Computed values

Sr2HfZrO6 [Fm-3m] / r²SCAN / K/μ 1.67 / longitudinal sound velocity 6.94 km s⁻¹ / vt 4.00 km s⁻¹ / average sound velocity 4.44 km s⁻¹ / θD 547 K / minimal lattice thermal conductivity (k_min) 1.4 W/mK
NdN [Fm-3m], (100) surface, ending in NdN over NdN, from the bulk band edges / r²SCAN (remark: 4f levels left out) / surface IP 3.2 eV
AlPO4 [C2] / r²SCAN / largest linear electro-optic coefficient 0.16 pm/V / (n³r)_max 0.46 pm/V / maximum electro-optic figure of merit n³r/ε (ε along the field) 0.13 pm/V
calcium tin oxide (Ca2SnO4) [Pbam, no. 55] / r²SCAN / G-modulus 71.1 GPa / Young's modulus 181 GPa / lateral contraction ratio ν 0.27 / mass density 4.79 g/cm3 / inverse volume compressibility 132 GPa / universal anisotropy index (5G_V/GR + KV/KR − 6) 0.37; vs experiment: bulk modulus = 125 GPa (orthorhombic Pb2PtO4-type, 300 K, high-pressure synchrotron powder XRD)
PmBi2PuO8 [C2/m] / r²SCAN / NN Pu–O separation 1.86 Å / NN Bi–O separation 2.12 Å / NN Pm–O separation 2.35 Å
calcium nitride (Ca3N2) [I4/m, no. 87] / r²SCAN / cell volume per atom 19 A^3/atom
As8Te9 [R-3m, no. 166] / r2SCAN + SOC (remark: The undoped crystal's own electrons and holes change the coefficient by 10 μV/K or more up to 10¹⁹ per cm³ at 300 K, up to 10²⁰ at 600 K and up to 10²⁰ at 900 K, and the second set's often at heavier doping and lower temperature too. Those values, of which some even have their sign reversed, hang on the overlap, and on giving electrons and holes the same relaxation time. r2SCAN can close a real gap. HSE06 gives these bands no gap) / thermopower S (undoped, T = 300 K) -24 μV/K
Nb2Rh5Ga intermetallic [Pbam, no. 55] / r²SCAN / niobium electric field gradient (Vzz) -2.02 ×10²¹ V/m² / η of the EFG at Nb 0.77 / magnitude of the Nb quadrupole coupling constant 15.6 MHz / highest-frequency Nb NQR line 2.47 MHz / gallium electric field gradient (Vzz) 3.84 ×10²¹ V/m² / η of the EFG at Ga 0.40